When Tl3Tb2YS6 in C2/m is calculated with HSE (remark: 4f levels left out), the calculated least direct gap is 2.62 eV, the calculated band gap with spin-orbit coupling is 1.98 eV and the calculated least direct gap with spin-orbit coupling is 2.40 eV.
When InSb2Se4Br (C2/m) is measured, the band gap is 1.35 eV (UV-vis diffuse reflectance). When monoclinic InSb2Se4Br in #12 (on the r2SCAN+rVV10 structure) is calculated with G0W0 from r2SCAN, the calculated least direct gap is 1.79 eV.
When Sn2SiS4 (monoclinic, P21/c) is measured, the band gap is 2.0 eV. We ran r2SCAN+rVV10 on monoclinic Sn2SiS4 in #11 and found that its calculated least direct gap is 2.02 eV and its calculated band gap with spin-orbit coupling is 1.58 eV.
When triclinic C22H22N4NiO4 in #2 is calculated with HSE, the calculated least direct gap is 2.98 eV.
When orthorhombic Ba3P4 in #43 is calculated with HSE, the calculated least direct gap is 1.09 eV and the calculated band gap with spin-orbit coupling is 1.09 eV.
When HfSrO3 (Pnma) is measured, the band gap is 6.1 eV (film, spectroscopic ellipsometry). When HfSrO3 (cubic perovskite, Pm-3m) is measured, the band gap is 6.1 eV. We ran HSE on tetragonal HfSrO3 in #99 and found that its calculated least direct gap is 5.66 eV, its calculated band gap with spin-orbit coupling is 5.30 eV and its calculated least direct gap with spin-orbit coupling is 5.48 eV.
We ran HSE on orthorhombic GaSb3O6 in #36 and found that its calculated least direct gap is 4.22 eV, its calculated band gap with spin-orbit coupling is 4.02 eV, its density is 5.24 g/cm³ and its energy above competing phases is 142 meV/atom.
We ran r2SCAN+U+rVV10 on monoclinic VCdCl4 in #12 and found that its calculated least direct gap is 2.63 eV.
When rhombohedral Ir2InScSr3Ba3O12 in #155 is calculated with HSE, the calculated least direct gap is 2.98 eV and the calculated band gap with spin-orbit coupling is 2.74 eV.
We ran r²SCAN on tetragonal InKCl2F2 in #123 and found that its calculated least direct gap is 4.20 eV.
When tetragonal Ba2PoO4 in #139 is calculated with HSE, the calculated least direct gap is 0.92 eV, the calculated band gap with spin-orbit coupling is 0.19 eV and the calculated least direct gap with spin-orbit coupling is 0.19 eV.
When orthorhombic BeMgSb4 in #22 is calculated with r2SCAN+rVV10, the calculated least direct gap is 0.21 eV.